Computed values

YMgAl (P-62m), pH: 7; a Pourbaix diagram (r2SCAN, with tabulated energies of ions and oxides); Pourbaix decomposition energy at pH 7 and 0 V: 4.64 eV per atom; fraction of atoms, not counting oxygen and hydrogen, that pass into solution or the gas phase at pH 7 and a potential of 0 V: 67 %
NbNS (Pmmn); r2SCAN, averaged at 300 K; average hole effective mass: 0.25 m₀
Cs2PdICl5 (I4mm); r2SCAN+rVV10; density ρ: 4.09 g/cm^3; decomposition energy ΔE_d (compound minus competing phases): 23 meV per atom; cohesive energy of the solid: 2.98 eV per atom
CdTe, doped with 10^17.3 cm⁻³ As, grown at 500 °C with anion share 0.1; VASP (PBEsol with hybrid band edges); log10 of the free hole concentration p in cm⁻³: 16.52; acceptor ionisation energy: 0.0729 eV; log10 concentration at the solubility limit (at./cm³): 17.88; chemical-potential supersaturation: -0.138 eV